Calculated properties

Al$_9$Cu$_2$La (I4$_1$/amd); DFT (r2SCAN); formation energy from the elements: -0.23 eV/atom
Sn$_3$AuPd$_{12}$ (P4/mmm), -2% [001] uniaxial strain; SOGGA; calculated band gap E$_g$: 0.00 eV
Pu$_3$NaRb$_2$O$_{12}$ (R$\bar{3}$m); r²SCAN+U; volume magnetization μ$_{0M}$: 0.037 T
Pm-3n V3Sn(111) on R-3m RbTmO2(0001); r²SCAN+rVV10 (remark: this method failed a lab check: work of separation); work of interfacial separation: 0.36 J m⁻²
Rb2TlNbS4 (I-4); r²SCAN+rVV10; energy separation between the two highest valence bands: 0.94 eV
molybdic oxide (MoO$_3$) (Pbcn); hybrid DFT (HSE06); calculated direct gap E$_g$^dir: 2.69 eV; crystallographic density D$_x$: 4.24 g/cm³ [lab value: MoO3 (Pnma): density 4.7 g/cm³ (298 K); MoO3 (orthorhombic alpha-MoO3, Pnma): smallest direct gap 3.2 eV (nanostructure, diffuse reflectance spectroscopy)]
CsRb2Al3F12 (R-3m); DFT (r2SCAN); ⟨V$_{Bader}$⟩(Cs): 29.9 Å³; ⟨V$_{Bader}$⟩(Rb): 29.0 Å³; ⟨V$_{Bader}$⟩(Al): 3.1 Å³; ⟨V$_{Bader}$⟩(F): 14.6 Å³
Pd7Se2 (P21/c); DFT (r2SCAN) (remark: metallic, and in good metals electrons carry most of the heat); electronic thermal conductivity at 300 K from the Wiedemann–Franz law (PBEsol): 8.8 W m⁻¹ K⁻¹; B/G ratio: 4.43; v$_l$: 4.23 km/s; S-wave velocity V$_S$: 1.76 km/s; Debye sound velocity v$_D$: 1.99 km/s; Θ$_D$: 236 K; minimum lattice thermal conductivity κ$_{min}$: 0.68 W m⁻¹ K⁻¹
ordered Sr$_{0.75}$Ca$_{0.25}$HfO$_3$ (Pm), point defect Nb$_\text{Hf}$, 2c position, (x, y, z) = (0.49, 0.25, 0.97); hybrid DFT (HSE06); trap level E$_t$ − E$_v$ (+/0): 4.26 eV; donor ionization energy (+/0): 1.64 eV; acceptor ionization energy (0/−): 4.81 eV; trap depth E$_c$ − E$_t$ (0/−): 1.10 eV; trap level E$_t$ − E$_v$ (−/2−): 5.52 eV; trap depth E$_c$ − E$_t$ (−/2−): 0.39 eV
Ga$_7$Te$_{10}$ (R32); r²SCAN+rVV10 shifted to the HSE06 gap; n$_{⊥c}$ (λ = 589 nm): 3.44; n (E ∥ c, λ = 589 nm): 3.62
Li4CuNBrCl (Imm2); SCAN+rVV10; calculated band gap E$_g$: 1.43 eV
KCd4Sb3 (R-3m); r²SCAN+rVV10; ⟨V$_{Bader}$⟩(K): 22.2 Å³; ⟨V$_{Bader}$⟩(Cd): 25.2 Å³; ⟨V$_{Bader}$⟩(Sb): 40.2 Å³